Computed values

crystal	space group	method	refractive index at 589 nm (across c)	refractive index at 589 nm (along c)	expt.
CuInSe2	I-42m, tetragonal	r2SCAN+rVV10 shifted to the HSE06 gap	2.84	3.00	CuInSe2 (I-42d): refractive index = 2.95 (at 1378 nm, along c, spectroscopic ellipsometry); CuInSe2 (chalcopyrite, I-42d): refractive index = 2.937 (single crystal, at 1378 nm, in the basal plane, 300 K, spectroscopic ellipsometry)